Calculated properties

compound; space group; system; method; remark; result; experiment
Rb2MnU3O11; R-3c; -; r2SCAN+U; -; atomic volume 15.1 Å³ per atom; volume = 14.92 Å³/atom (296 K, diffraction)
Be2SnPbAs4; #82; at 2 gigapascals; PBEsol; -; density of states within about 0.2 eV of the Fermi energy 0.030 states/eV per atom; -
Bi14Mo5O36; #5; -; r2SCAN+rVV10; -; B0 74 GPa; -
LiCaYBr6; #163; Li monovacancy, growth conditions giving the lowest defect formation energy; r2SCAN+rVV10 with HSE06 band edges; further charges may be stable; "ΔEf(q = +1) with the Fermi energy at the VBM 1.86 eV; ΔEf(q = 0) with the Fermi energy at the VBM 1.60 eV; ΔEf(q = -1) with the Fermi energy at the VBM 2.87 eV"; -
brannerite CdV2O6; -; Cd-on-vanadium antisite defect; r2SCAN with HSE06 band edges; -; "zero-phonon energy for hole capture at a centre of charge -3 2.00 eV; lattice reorganization energy λ (h⁺ capture, initial q = -3) 0.57 eV; average phonon energy for hole capture in charge state -3 45 meV; Huang–Rhys factor S (lower bound, hole capture, q = -3) 12.6; classical energy barrier for hole capture by multiphonon emission at charge -3 0.89 eV; PL peak position for radiative hole capture by the -3 charge state 1.43 eV"; -
MgC2S2O6F6; #148; n-type carriers; HSE06 with spin–orbit coupling; -; "(S²σ/τ)_max at T = 300 K 4.6 ×10¹⁰ W/(m K² s); (S²σ/τ)_max at T = 600 K 11 ×10¹⁰ W/(m K² s); (S²σ/τ)_max at T = 900 K 17 ×10¹⁰ W/(m K² s)"; -
Rh2Ti3Se7S; #8; -; r2SCAN; -; theoretical energy gap 0.23 eV; -
Mg4Cu2Zn; #166; -; r2SCAN; -; "perceptual lightness L* 91; a* coordinate in CIELAB color space -5; b* -2; chroma in the CIE L*a*b* colour space 5"; -
Sr2Ni3Ge5; #72; -; r2SCAN; -; "Ni–Ge nearest-neighbor distance 2.40 angstrom; Sr–Ge nearest-neighbor distance 3.04 angstrom"; -
fluorite-type LaH2; Fm-3m; -; MS-PBEl; -; "density of states within about 0.2 eV of the Fermi energy 0.305 states/eV per atom; average vF 5.312 10⁵ m/s"; -
HfZrO4; Pc; F on O's site next to a vacancy of O, an ordered alloy; PBE0; -; "E(3+/2+) - E_VBM 4.01 eV; E(2+/+) - E_VBM 4.06 eV; E(+/0) - E_VBM 5.33 eV; E(0/3-) - E_VBM 5.48 eV"; -
Cu2ZnSiSe4; Pmn21; Se 3d core level, reference: 2H-NbSe2, in space group 194; r2SCAN; -; "electron binding energy with the valence band edge Ev taken as zero 54.68 eV; binding energy shift ΔEB 1.58 eV; initial-state shift 0.90 eV; core-hole screening contribution to the binding energy shift 0.68 eV"; -
VMoPt4; #47; -; PBEsol+DMFT; -; "largest local d moment surviving at long times in the paramagnet 0.340 μB; largest equal-time local magnetic moment of any d shell 1.935 μB; effective mass enhancement 1.192"; -
YbPd5Ga2; #139; -; r2SCAN; -; electronic density of states at the Fermi level N(EF) 0.86 per eV per atom; -
IrO3; #167; -; r2SCAN; -; "shear modulus 103 GPa; elastic modulus (E) 244 GPa"; -
Ta2Cr3Ge; R-3m; -; r2SCAN; -; "shear modulus 137 GPa; elastic modulus (E) 348 GPa"; -
Ag0.5Cu0.5InSe2; #122; statistically disordered mixed crystal; r2SCAN+rVV10; -; atomic volume 25.8 Å³ per atom; -
Cs2PdC2; #164; holes; r2SCAN with spin–orbit coupling; -; "Seebeck coefficient α for a doping density of 1e+18/cm³ at 300 K 696 μV/K; Seebeck coefficient α for a doping density of 1e+19/cm³ at 300 K 498 μV/K; Seebeck coefficient α for a doping density of 1e+20/cm³ at 300 K 300 μV/K; Seebeck coefficient α for a doping density of 1e+21/cm³ at 300 K 102 μV/K"; -
KHf2Zr4As3Te6; #8; -; r2SCAN; -; "ρ 5.98 g/cm^3; energy relative to the most stable decomposition products -19 meV/atom; crystal binding energy relative to isolated atoms 4.87 eV/atom; DOS at the Fermi level 0.36 per eV per atom"; -
YMgZn4; P6/mmm; -; r2SCAN; -; atomic volume 18.2 Å³ per atom; -
ThSiSe; #139; applied [110]–[001] shear of +3%; PET-MAD-S 1.6 (machine-learned potential); -; lowest Γ-point phonon frequency excluding acoustic modes (imaginary reported as negative) -89.89 cm^-1; -
HgTeCl; #2; ultrathin sheet, 1-layer-thick film; rVV10; -; theoretical minimum direct energy gap 1.143 eV; -
Y3GaC; #74; -; r2SCAN; -; "Y–C nearest-neighbor distance 2.44 angstrom; Y–Ga nearest-neighbor distance 3.07 angstrom"; -
CsTl2MgF5; #71; -; r2SCAN; -; "theoretical minimum direct energy gap 4.21 eV; theoretical band gap including spin-orbit coupling 4.02 eV"; -
MgSnSe2; P-3m1; -; vdW-DF3-opt2; -; atomic volume 24.2 Å³ per atom; -
Al4TiO8; #12; (001) surface, top layer O, then Al, from the bulk band edges; HSE06; -; surface ionisation energy 9.54 eV; -
CuZnGaSe3; Cm; -; r2SCAN; -; "11 component of the elastic stiffness tensor in Voigt notation 124 GPa; 12 component of the elastic stiffness tensor in Voigt notation 36.3 GPa; 13 component of the elastic stiffness tensor in Voigt notation 43.5 GPa; 22 component of the elastic stiffness tensor in Voigt notation 114 GPa; 23 component of the elastic stiffness tensor in Voigt notation 51.2 GPa; 33 component of the elastic stiffness tensor in Voigt notation 109 GPa"; -
Ta2PtC; R-3m; -; r2SCAN; -; "DOS(EF) (with SOC) 0.60 per eV per atom; E_coh (SOC) 7.60 eV/atom"; -
BiAlTeO6; #163; -; r2SCAN; -; "rms vibrational amplitude of bismuth in the c direction at 298 K 0.073 angstrom; rms thermal displacement of Bi atoms normal to the c axis at 298 K 0.077 angstrom; rms vibrational amplitude of aluminum in the c direction at 298 K 0.076 angstrom; rms thermal displacement of Al atoms normal to the c axis at 298 K 0.061 angstrom; rms vibrational amplitude of tellurium in the c direction at 298 K 0.063 angstrom; rms thermal displacement of Te atoms normal to the c axis at 298 K 0.052 angstrom"; -
Rb4BeSb2; #166; -; r2SCAN; -; r2SCAN Eg w/o SOC 1.41 eV; -
Ca6PdBi2; P-62m; -; r2SCAN+rVV10; -; total ms (with SOC) 0.53 μB per formula unit; -
Pb4Zr3TiO12; #6; holes; HSE06 with spin–orbit coupling; -; "(S²σ/τ)_max at T = 300 K 8.5 ×10¹⁰ W/(m K² s); (S²σ/τ)_max at T = 600 K 25 ×10¹⁰ W/(m K² s); (S²σ/τ)_max at T = 900 K 44 ×10¹⁰ W/(m K² s)"; -